Simulation summary

With DFT-HSE06, we obtain for trigonal Ag1 F6 Hf1 K1 in P312 an elastic constant C33 of 18.63 GPa, an elastic constant C44 of 9.26 GPa, a Poisson's ratio (Hill average) of 0.321, a longitudinal speed of sound in a polycrystal of 2.743 km/s, a transverse speed of sound in a polycrystal of 1.407 km/s and an elastic Debye temperature of 175.2 K. With DFT (LDA), we obtain for calcite-type FeCO3 an elastic constant C33 of 155 GPa, an elastic constant C44 of 54.9 GPa and an elastic constant C66 of 71.6 GPa. Measurements on it find a C33 of 125 GPa (by Brillouin spectroscopy), a C44 of 41 GPa (by Brillouin spectroscopy) and a C66 of 59 GPa (give or take 3, by Brillouin spectroscopy). Calculations on trigonal C1 N3 Ta1 W3 in P3m1 with DFT-PBEsol yield an elastic constant C33 of 583.7 GPa, an elastic constant C44 of 27.65 GPa, a Poisson's ratio (Hill average) of 0.422, a longitudinal speed of sound in a polycrystal of 5.081 km/s, a transverse speed of sound in a polycrystal of 1.867 km/s and an elastic Debye temperature of 274.8 K. With RPBE, we obtain for hcp Dy an elastic constant C33 of 79.1 GPa, an elastic constant C44 of 25.3 GPa and an elastic constant C66 of 25.9 GPa. As measured, it has a C33 of 78.6 GPa (single crystal), a C44 of 24.3 GPa (hcp, single crystal, 298 K) and a C66 of 26.4 GPa (hexagonal, single crystal, 4.2 K).